DFT results

Calculations on K7ZrP4 [Pmn21] with r2SCAN+rVV10 yield a formation energy per atom of -0.60 eV/atom.
With DFT (r2SCAN), we obtain for SmPaGe2O8 [I-4m2, #119] a formation energy per atom of -2.88 eV/atom.
Calculations on SnInBiSe [P3m1, #156] with PET-OMAD-S+D3(BJ) (machine-learned potential) yield a formation energy per atom of -0.14 eV/atom.
With DFT (r2SCAN), we obtain for CoBe8 [I4/mmm, #139] a formation energy per atom of -0.07 eV/atom.
With DFT (r2SCAN), we obtain for TiWAs2 [Imm2, #44] a formation energy per atom of -0.51 eV/atom.
As measured, ScSb (Fm-3m) has a formation enthalpy of -224 kJ/mol (298 K, direct synthesis calorimetry). Calculations on B2 scandium antimonide with DFT (PBEsol) yield a formation energy per atom of -0.67 eV/atom.
Calculations on Ba2InRuO6 [Fm-3m, #225] with DFT (r2SCAN) yield a formation energy per atom of -2.21 eV/atom.
Calculations on Cd2Zn2S3Se [Amm2] with DFT-LDA (remark: doubtful: it includes the strain energy of another functional's geometry) yield a formation energy per atom of -0.71 eV/atom.